DFT results

HSE run on indium monosulfide in I4/mmm, No. 139 finished: computed smallest direct gap = 1.66 eV, computed fundamental gap including spin–orbit effects = 0.62 eV; vs measured: InS (Pnnm): smallest direct gap = 2.45 eV (single crystal, 290 K, electroreflectance); InS (orthorhombic, Pnnm): band gap = 2.11 eV (single crystal, 10 K, optical absorption)
revPBE+D3 run on lanthanum dititanate in P21, No. 4 finished: computed smallest direct gap = 2.95 eV; vs measured: optical gap = 4.0 eV
HSE run on VAgF6 in R-3m, No. 166 finished: computed smallest direct gap = 3.00 eV, computed fundamental gap including spin–orbit effects = 2.78 eV, computed minimum direct band gap with spin-orbit coupling = 2.80 eV
r²SCAN run on Sn2Ru3Ta2 in R3m, No. 160 finished: computed smallest direct gap = 1.09 eV
HSE run on Ti2ScO5 in Cc, No. 9 finished: computed smallest direct gap = 1.54 eV
HSE run on Mg3Cs2H8 in C2/m, No. 12 finished: computed smallest direct gap = 4.07 eV, computed fundamental gap including spin–orbit effects = 3.75 eV
HSE run on CuKS2 in Cmcm, No. 63 finished: computed smallest direct gap = 1.88 eV
HSE run on Ca6Si2O in P21/c finished: computed smallest direct gap = 1.15 eV, computed fundamental gap including spin–orbit effects = 0.77 eV
r²SCAN run on Bi6HfO8(PO4)2 in C2 finished: computed smallest direct gap = 3.40 eV, computed fundamental gap including spin–orbit effects = 3.05 eV
HSE run on I2Cl in C2 finished: computed smallest direct gap = 2.43 eV, computed fundamental gap including spin–orbit effects = 2.04 eV, computed minimum direct band gap with spin-orbit coupling = 2.23 eV
HSE run on Pb2CN2Cl2 in C2/m, No. 12 finished: computed smallest direct gap = 3.24 eV, computed fundamental gap including spin–orbit effects = 2.93 eV, computed minimum direct band gap with spin-orbit coupling = 2.93 eV
HSE run on Na2Se2O7 in P-1, No. 2 finished: computed smallest direct gap = 5.32 eV, density = 3.17 g cm⁻³, energy relative to the most stable decomposition products = 5 meV/atom
r2SCAN+U run on WVCrO6 in P42nm, No. 102 finished: computed smallest direct gap = 1.23 eV
HSE run on GdNbO4 in I41/a finished: computed smallest direct gap = 5.67 eV; vs measured: GdNbO4 (C2/c): optical gap = 4.93 eV (from a fit that allows for excitons, at an unstated temperature, by diffuse reflectance, on a powder)
HSE run on Pd3ZnO7 in R-3, No. 148 finished: computed smallest direct gap = 2.85 eV
r²SCAN run on KClO3 in Pnma finished: computed smallest direct gap = 6.10 eV; vs measured: KClO3 (P21/m): band gap = 8.0 eV (reflection and photoemission yield spectra)
HSE run on Fr3NaO8 in I-42m, No. 121 finished: computed smallest direct gap = 2.53 eV, computed fundamental gap including spin–orbit effects = 2.50 eV
r²SCAN run on Mo2NpK3O10 in P-1, No. 2 finished: computed smallest direct gap = 1.92 eV, computed fundamental gap including spin–orbit effects = 1.74 eV
HSE run on Ga2InNaBr8 in P-3, No. 147 finished: computed smallest direct gap = 5.02 eV, computed fundamental gap including spin–orbit effects = 4.78 eV
r2SCANh run on CsSc(SeO3)2 in Pnma, on the r2SCAN structure finished: computed smallest direct gap = 5.65 eV; vs measured: optical gap = 5.2 eV (298 K, UV-vis diffuse reflectance)
HSE run on full-Heusler TiFe2Ge in Fm-3m, No. 225 finished: computed smallest direct gap = 1.79 eV, computed fundamental gap including spin–orbit effects = 1.75 eV
HSE run on C15H16N4O in P-1, No. 2 finished: computed smallest direct gap = 4.06 eV, computed fundamental gap including spin–orbit effects = 4.06 eV
HSE run on ReKRbH9 in Pnma, No. 62 finished: computed smallest direct gap = 6.31 eV, computed fundamental gap including spin–orbit effects = 6.17 eV, computed minimum direct band gap with spin-orbit coupling = 6.19 eV
HSE run on NpAgFrSe3 in Cmcm, No. 63 finished: computed smallest direct gap = 1.86 eV